Calculated properties

compound; symmetry; case; theory; average volume per atom [Å3/atom]; experiment
Sc3ON2; Immm; -; r2SCAN; 11.2; -
ZrNiAl; P-62m; -; r2SCAN; 15.8; -
chalcopyrite-type ZnSnSb2; -; +1.5% [100] uniaxial strain; PBEsol; 31.2; -
rutile CrO2; -; -; HSE06+D3; 9.2; volume = 9.50 Å³/atom (diffraction)
cubic Cs3Sb; Fm-3m; -; r2SCAN+rVV10; 46.9; -
NiIn4C2; C2/m; -; r2SCAN; 19.3; -
NaHg2; P6/mmm; -; r2SCAN; 24.3; volume = 23.58 Å³/atom (diffraction)
KCdSbTe3; P2_1/m; -; r2SCAN+rVV10; 35.3; -
Rb5Co2O4; P-1; -; r2SCAN; 22.9; -
HfxNb1−xO2 (x = 0.625); P2_1/c; random substitutional alloy; r2SCAN; 11.4; -
SrCu2; I41/amd; -; vdW-DF-C09; 21.3; -
Mo2NiB2; P4/mbm; -; r2SCAN; 10.3; Mo2NiB2 (Immm): volume = 10.23 Å³/atom (diffraction)
ZrNb3; Immm; -; r2SCAN; 19.1; -
Pb7S5Se2; R-3m; -; SevenNet-l3i5 (machine-learned potential); 27.9; -
Ca3Ni2Sn2; Pbcm; -; r2SCAN; 23.3; -
Ca2SnPbAsP; P4mm; +2% biaxial strain in the (001) plane; PBEsol; 27.4; -
MgCu4Ag; F-43m; -; r2SCAN; 13.7; -
PaMn2Si2C; P4/mmm; -; r2SCAN; 13.8; -
Nb3Pd4C3; I4/mmm; -; r2SCAN; 13.0; -
La2N2S; C2/c; -; r2SCAN; 19.1; -
In3Ga3P2As4; P3m1; +1.6% biaxial strain parallel to (11-20); PBEsol; 25.0; -
InBiCl6; P312; -; vdW-DF-cx; 29.4; -
BaLu2Se4; Pnma; -; r2SCAN+rVV10; 27.4; volume = 27.54 Å³/atom (293 K, diffraction)
YScCu2Ga2; P-3m1; external pressure of 9 GPa; vdW-DF3-opt1; 15.9; -